Simulation summary

indium monobismuthide (InBi) (P2/m, monoclinic) by HSE06 hybrid DFT => computed Eg 0.0 eV
ZnInAsTe (R3m) by HSE06 hybrid DFT => computed Eg 0.9 eV
InFeF₆ (R3̄m, rhombohedral) by HSE06 hybrid DFT (remark: not the ground state; doubtful) => computed Eg 2.5 eV
AgPd₅S (P4/mmm, tetragonal) by r2SCAN meta-GGA => computed Eg 0.0 eV
ZnCdO₂ (Pna2₁, orthorhombic), (1 0 0) surface, t_film = 14.7 Å by HISS => computed Eg 2.4 eV
NiCoMnS3 (P21/m) by r²SCAN+rVV10 => computed Eg 0.0 eV
Ru₃Nb₂Y (P4/mmm, tetragonal), (1 1 0) surface, t_film = 6.7 Å by r2SCAN meta-GGA => computed Eg 0.0 eV
IrY₂Si (Amm2, orthorhombic), uniaxial strain ε = +2% along [001] by DFT (PBEsol) => computed Eg 0.0 eV
AlNdSrO₄ (I4mm, tetragonal) by DD-RSH-CAM (remark: 4f levels left out) => computed Eg 6.0 eV
NiCaSi₂O₆ clinopyroxene by HSE06 hybrid DFT => computed Eg 6.0 eV
Cr₂N₉H₂₄I₃ (P6₃/mmc, hexagonal) by HSE06 hybrid DFT => computed Eg 4.8 eV
Be₃SeS₂ (Imm2, orthorhombic) by HSE06 hybrid DFT => computed Eg 3.6 eV
indium(II) sulfide (InS) (C2/m, monoclinic) by HSE06 hybrid DFT => computed Eg 1.8 eV; vs experimental value: InS (Pnnm): band gap 1.9 eV (single crystal, 300 K, optical measurements)
Cr19S30 (P-1) by HSE06 hybrid DFT => computed Eg 0.0 eV
TlNbO₈P₂ (P2₁/c, monoclinic) by HSE06 hybrid DFT => computed Eg 4.1 eV
Pt₂Rh₂VTi₃ (Fmmm, orthorhombic) by GAM (remark: not the ground state; doubtful) => computed Eg 0.0 eV